DFT results

| compound | space group | system | theory | remark | result | expt. |
|---|---|---|---|---|---|---|
| trigonal MgGeN2 | P3m1 | - | PET-OMat-S (machine-learned potential) | - | cell volume per atom 12.3 A^3/atom | - |
| 4H-SiC crystal grown in hydrogen (10^−1 bar, 1300 °C, anion share 1) with Al incorporated at 10^17.2 cm⁻³ | - | - | VASP (PBEsol with hybrid band edges) | hydrogen from H2 or its compound with the anion, whichever gives it the lower chemical potential; in holes, at the solubility limit | log10 of the doping limit per cubic centimeter 16.44 | - |
| NaCl-type NaI | - | at a pressure of 0.5 GPa | PET-OMAD-S (machine-learned potential) | - | Hill-averaged shear modulus G_H 9.58 GPa; isotropic Young's modulus in the Voigt–Reuss–Hill (VRH) scheme 24.53 GPa; C11 40.25 GPa; C12 7.82 GPa; C44 6.63 GPa; isotropic Poisson ratio (VRH) 0.281 | NaI (Fm-3m) at ambient pressure: Young's modulus 22 GPa, C12 9.12 GPa (300 K), C44 7.33 GPa (single crystal, 300 K), Poisson's ratio 0.28; NaI (cubic, Fm-3m) at ambient pressure: shear modulus 8.5 GPa (polycrystal, 293 K), C11 30.07 GPa (single crystal, 300 K) |
| Pd2As | P-62m | - | r²SCAN | - | bulk modulus B_0 153 GPa | - |
| tetragonal KNa2CuO2 | I4mm | at a pressure of 8 GPa | GGA-PBEsol | without LO-TO splitting | highest Γ-point phonon frequency 686 cm-1 | - |
| KCu2Te2 | P63/mmc | - | r²SCAN | - | ρ_calc 5.31 g/cm³; energy above the convex hull of competing phases 52 meV/atom; E_coh 3.09 eV/atom; density of states at the Fermi energy 0.63 per eV per atom | - |
| tetragonal Cs2CF6 | P-4 | - | r²SCAN | - | ρ_calc 3.36 g/cm³; energy above the convex hull of competing phases 34 meV/atom; E_coh 3.93 eV/atom | - |
| monoclinic Li3NiMnO5 | P2/c | - | r2SCAN+U | - | cell volume per atom 8.3 A^3/atom | - |
| orthorhombic YInF6 | Amm2 | - | r²SCAN | - | magnetic moment 0.00 μB per atom | - |
| trigonal TiWN2 | P3m1 | - | PW91 | - | DOS near E_F (about ±0.2 eV) 0.227 states/eV per atom; mean Fermi speed 2.530 10⁵ m/s | - |
| cubic Al3Cu | Pm-3m | - | GGA-PBEsol | - | bulk modulus B_0 100 GPa | - |
| Al | Fm-3m | - | PET-OMat-S (machine-learned potential) | - | cell volume per atom 16.4 A^3/atom | volume 16.60 Å³/atom (diffraction) |
| monoclinic Zn3(PO4)2 | P2_1/c | - | HSE | - | computed minimum direct energy gap 5.52 eV | - |
| Na2W4O13 | C2 | - | r²SCAN | - | heat of formation -2.33 eV/atom | Na2W4O13 (P-1): formation enthalpy -4311 kJ/mol, or -2.352 eV/atom |
| RbCu3Br4 | I222 | - | r2SCAN+rVV10 | - | computed minimum direct energy gap 2.26 eV | - |
| NaAc2ReO6 | Fm-3m | - | r²SCAN | - | maximum local magnetic moment 0.87 Bohr magnetons; magnetic polarization J 0.17 T; absolute value of the spin polarization at E_F 100 %; energy of the lowest non-ferromagnetic order relative to the ferromagnetic state 33 meV per magnetic atom | - |
| hexagonal ZnSnSe2 | P-6m2 | - | rev-vdW-DF2 | doubtful | computed smallest valence-to-conduction band gap at the same k-point 0.374 eV | - |
| trigonal Sr3Ga2Ge4O14 | P321 | - | r²SCAN | - | electronic contribution to the dielectric constant 3.32; frequency of the softest optical mode at the Brillouin-zone center 72 cm-1; wavenumber of the highest vibrational mode at the Brillouin zone center with TO–LO splitting 848 cm-1; average polar-mode frequency ⟨ω⟩ 141 cm-1 | - |
| rhombohedral YHI | R-3m | - | HSE06 with spin-orbit coupling | - | energy gap E_g from HSE06 with spin-orbit interaction 0.00 eV | - |
| Zn2SO | P-4m2 | - | PET-OMAD-S (machine-learned potential) | - | Hill-averaged shear modulus G_H 35.70 GPa; isotropic Young's modulus in the Voigt–Reuss–Hill (VRH) scheme 95.85 GPa; highest Gamma-point phonon wavenumber of the calculated cell 428.2 cm-1; isotropic Poisson ratio (VRH) 0.343; polycrystalline P-wave velocity 5.513 km/s; polycrystalline shear wave velocity 2.699 km/s | - |
| triclinic K4MnN3 | P-1 | - | r²SCAN | - | ρ_calc 2.02 g/cm³; E_coh 2.88 eV/atom | - |
| rhombohedral PtTh2Cl2 | R-3m | - | r2SCAN+rVV10 | - | ρ_calc 8.85 g/cm³; energy above the convex hull of competing phases 77 meV/atom; E_coh 6.02 eV/atom; density of states at the Fermi energy 0.37 per eV per atom | - |
| α-ThSi2-type LaGe2 | I4_1/amd | - | r2SCAN+rVV10 | - | ρ_calc 6.61 g/cm³; energy above the convex hull of competing phases 10 meV/atom; E_coh 4.89 eV/atom; density of states at the Fermi energy 0.39 per eV per atom | density 7.059 g/cm³ (α-ThSi2 type, pycnometric) |
| cubic CuMnO3 | Im-3 | - | r²SCAN | - | ρ_calc 6.09 g/cm³; energy above the convex hull of competing phases 95 meV/atom; E_coh 4.54 eV/atom; density of states at the Fermi energy 0.61 per eV per atom | - |